DFT results

Formula & Space group & Theory & Remark & Formation enthalpy [eV atom⁻¹] & experimental value \\
\hline
RbLiTlSb & R3m & AM05 & - & -0.4 & - \\
Pt₃Ag₅ & #12 & r²SCAN & - & 0.0 & - \\
Cu₂GeSe₃ & #9 & r²SCAN & - & -0.3 & formation enthalpy = -170 kJ/mol (at 298 K, by electromotive force measurements) \\
Y₃Au₂Ga₉ & #71 & r²SCAN & - & -0.6 & - \\
ScZr₂Zn & #71 & r²SCAN & - & -0.1 & - \\
In₆Bi & #148 & r²SCAN & - & 0.0 & - \\
TaIrAl₂ & #123 & r²SCAN & - & -0.7 & - \\
Sc₄Pt₃Ga & #166 & HSE06 & doubtful: it includes the strain energy of another functional's geometry & -1.2 & - \\
C₁₄H₁₃AuClN₃ & #2 & r2SCAN+rVV10 & - & 0.0 & - \\
Li4SnSiS6 & Cm & PBEsol & - & -1.0 & - \\
YAu₃ & #59 & PBEsol & - & -0.7 & - \\
C₂₄H₃₀N₆O₆S₄ & #2 & r2SCAN+rVV10 & - & -0.3 & - \\